Calculated properties

La<sub>3</sub>AlO<sub>6</sub> (Cmc2<sub>1</sub>) was studied in Boltzmann equation in r2SCAN, where its relative coherence contribution to the lattice thermal conductivity at 300 K (BTE, r2SCAN) equals 12.46 %, its ratio of largest to smallest principal lattice thermal conductivity at 300 K from the phonon Boltzmann equation at the r²SCAN level equals 1.79, its r2SCAN phonon thermal conductivity κ<sub>ph</sub> in the direction of poorest heat conduction at 300 K equals 2.29 W/m-K, its r2SCAN BTE mode-averaged phonon linewidth normalized by frequency at 300 K equals 2.52 % and its average lattice thermal conductivity at 300 K from the Boltzmann transport equation with r2SCAN equals 3.10 W/m-K. Within GGA-PBEsol, neutral Vac<sub>Au</sub> (site 2 of 2) in VPt<sub>12</sub>Au<sub>3</sub> (P4/mmm) (periodic cell with 32 atoms) (remark: doubtful) is found to have a net spin magnetization integrated over the cell of 0.225 Bohr magnetons. Sr4RhBi (C2/c) was studied in r2SCAN meta-GGA, where its ρλ along the worst axis equals 96.1 ×10⁻¹⁶ Ω m² and its transport spin polarization equals 21 %. CoSiTe4 (C2/c) was studied in r2SCAN+rVV10, where its magnetic moment equals 0.00 μ_B/atom. CuPS (Pbcn) was studied in r2SCAN meta-GGA, where its formation energy per atom equals -0.30 eV atom⁻¹. P4/nmm NdOBr(001) on F-43m TaRuSb(100) was studied in r2SCAN+rVV10 with HSE06 band edges (remark: 4f levels left out), where its valence-band offset (NdOBr minus TaRuSb) equals -3.00 eV and its conduction-band offset (NdOBr minus TaRuSb) equals 1.25 eV. Within r2SCAN meta-GGA, cuspidine (Ca<sub>4</sub>Si<sub>2</sub>O<sub>7</sub>F<sub>2</sub>) is found to have a static relative permittivity of 8.4. Within r2SCAN meta-GGA, Mg2SnO4 (Pbam) is found to have an elastic constant C<sub>44</sub> of 107 GPa, an elastic constant C<sub>55</sub> of 44.9 GPa and an elastic constant C<sub>66</sub> of 102 GPa. molybdenum phosphide (Cmcm) was studied in r2SCAN+rVV10, where its atomic volume equals 13.9 A^3/atom. Measurements on MoP (P-6m2) find a volume of 14.35 Å³/atom (diffraction). Within r2SCAN meta-GGA, Y5Ga4 (C2/m) is found to have a ρ of 5.386 g/cm3, a mean NN distance of 2.833 Å, a unit cell dimension a of 10.90 Å, a b of 4.419 Å, a c lattice constant of 10.02 Å and a β (conventional cell) of 112.4 degrees. Within r2SCAN meta-GGA, Hg3S2Se (Cmc21) is found to have a Hill-averaged shear modulus G<sub>H</sub> of 13.96 GPa, an E<sub>VRH</sub> of 38.62 GPa, a polycrystalline Poisson's ratio ν (Hill average) of 0.383, a longitudinal sound speed in the polycrystalline material of 3.118 km s⁻¹, an isotropic aggregate V<sub>S</sub> of 1.357 km s⁻¹ and an elastic-constant Debye temperature T<sub>D</sub> of 151.7 K. Within HSE06 hybrid DFT, Be<sub>4</sub>AlO<sub>4</sub>N (P1) is found to have a calculated minimum vertical gap between the valence and conduction bands of 7.00 eV. aluminum selenide (Cc) was studied in r2SCAN meta-GGA, where its average Bader volume of Al equals 6.4 Å^3 and its average Bader volume of Se equals 38.0 Å^3. Sr2Ca2Sb2O (I4/mmm) was studied in r2SCAN+rVV10, where its average Bader volume of Sr equals 20.9 Å^3, its average Bader volume of Ca equals 13.6 Å^3, its average Bader volume of Sb equals 52.9 Å^3 and its average Bader volume of O equals 16.9 Å^3. Within r2SCAN meta-GGA, La3Zn2Al4 (C2/m) (remark: metallic, and in good metals electrons carry most of the heat) is found to have a bulk modulus divided by modulus of rigidity of 1.43, a v<sub>l</sub> of 4.85 km s⁻¹, a v<sub>t</sub> of 2.91 km s⁻¹, a v<sub>m</sub> of 3.22 km s⁻¹, a T<sub>Debye</sub> of 331 K and a glass limit of κ<sub>lat</sub> of 0.71 W/m-K. Bi on Zr's site in amorphous ZrSiO4 (mean over sites) was studied in r2SCAN meta-GGA (remark: the same calculation in HSE06 failed its lab check; a learned potential made the glass), where its (+/0) thermodynamic transition level above the valence band edge equals 0.67 eV, its (0/-) thermodynamic transition level above the valence band edge equals 0.64 eV, its (-/2-) thermodynamic transition level above the valence band edge equals 4.17 eV and its (+/-) thermodynamic transition level above the valence band edge equals 0.65 eV. Valence-band holes in InP<sub>4</sub>N<sub>7</sub> (Pmn2<sub>1</sub>) was studied in HSE06 + spin-orbit coupling, where its S at carrier concentration 1e+18 cm⁻³ and T = 900 K equals 774 μV/K, its S at carrier concentration 1e+19 cm⁻³ and T = 900 K equals 575 μV/K, its S at carrier concentration 1e+20 cm⁻³ and T = 900 K equals 377 μV/K and its S at carrier concentration 1e+21 cm⁻³ and T = 900 K equals 182 μV/K. Within r2SCAN and r2SCAN+rVV10, YTeO<sub>3</sub>(NO<sub>3</sub>) (Cmce) is found to have a static relative permittivity of 9.5. Within MACE-MPA-0 (machine-learned potential), K<sub>4</sub>NiPdS<sub>4</sub> (C2/m) is found to have a formation energy per atom of -0.90 eV atom⁻¹. Pnnm PtO2(110) on F-43m ZnS(110) was studied in r2SCAN+rVV10, where its ideal work of separation (W<sub>sep</sub>) equals 1.42 J m⁻², its d<sub>min</sub> (film–substrate) equals 1.66 Å and its interface dipole potential equals 2.19 eV. Within r2SCAN+rVV10, the (1 0 0) facet of wakefieldite (yttrium orthovanadate) is found to have a VBM depth below vacuum of 7.58 eV. ordered W<sub>0.4</sub>Mo<sub>0.6</sub> (I4/mmm) was studied in r2SCAN meta-GGA, where its ε<sub>2</sub> at 0.5 eV excluding the intraband (Drude) term equals 19, its ε<sub>2</sub> at 0.75 eV excluding the intraband (Drude) term equals 23, its ε<sub>2</sub> at 1 eV excluding the intraband (Drude) term equals 20, its ε<sub>2</sub> at 1.25 eV excluding the intraband (Drude) term equals 18, its ε<sub>2</sub> at 1.5 eV excluding the intraband (Drude) term equals 20 and its ε<sub>2</sub> at 2 eV excluding the intraband (Drude) term equals 28. ZrSn2O6 (P21/c) was studied in r2SCAN+rVV10, where its ρ equals 6.45 g/cm3, its decomposition energy (negative if stable) equals 28 meV/atom and its cohesive energy equals 5.88 eV atom⁻¹. Within r2SCAN meta-GGA, a dilute P dopant in niobium nitride (Fm-3m) (remark: it replaces N) is found to have a solution energy E<sub>sol</sub> at solute saturation of 2.57 eV and a ΔV of 12.0 Å³ per solute atom. Zr<sub>6</sub>C<sub>4</sub>Sb (Cmcm) was studied in r2SCAN meta-GGA, where its mean net atomic charge of Zr from Bader analysis equals 1.68 e, its mean net atomic charge of C from Bader analysis equals -2.12 e and its mean net atomic charge of Sb from Bader analysis equals -1.59 e. RbLiInF<sub>5</sub> (C2/c) was studied in r2SCAN meta-GGA, where its unsigned quadrupole coupling constant (QCC) of Li equals 0.021 MHz, its Li NQR frequency ν<sub>NQR</sub> (highest line) equals 0.012 MHz, its V<sub>zz</sub>(In) equals 5.48 ×10²¹ V/m², its electric field gradient asymmetry η at the indium nucleus equals 0.68, its unsigned quadrupole coupling constant (QCC) of In equals 102 MHz and its In NQR frequency ν<sub>NQR</sub> (highest line) equals 16.4 MHz. Within GGA-PBEsol, Cs2IrCl4Br2 (I4/mmm, no. 139) is found to have a bulk modulus B<sub>0</sub> of 12 GPa. silica (P2<sub>1</sub>2<sub>1</sub>2<sub>1</sub>) was studied in BKS (force field), where its atomic volume equals 13.2 A^3/atom. Experiment gives SiO2 (P3221) a volume of 12.56 Å³/atom (diffraction). Within r2SCAN meta-GGA, La<sub>2</sub>Pt<sub>4</sub>Zn<sub>3</sub>Ga (P-4m2) is found to have a bulk modulus B<sub>0</sub> of 122 GPa. TlAg2InTe4 (I-4) was studied in r2SCAN+rVV10, where its hull distance equals 48 meV/atom, its cohesive energy equals 2.89 eV atom⁻¹, its ρ equals 6.38 g/cm3 and its E<sub>form</sub> (SOC) equals -0.216 eV atom⁻¹. Cs<sub>2</sub>NaTlF<sub>6</sub> (Fm-3m) was studied in G0W0+BSE, where its E<sub>b</sub>^exc of the direct-exciton ground state equals 1.971 eV, its first bright exciton energy E<sub>X</sub> equals 4.940 eV and its refractive index at 589 nm including excitonic effects equals 1.607. Within r2SCAN meta-GGA, γ-Co<sub>2</sub>Zn<sub>11</sub> is found to have a saturation magnetization of 0.096 T and a DOS spin polarization at E<sub>F</sub> of -58 %.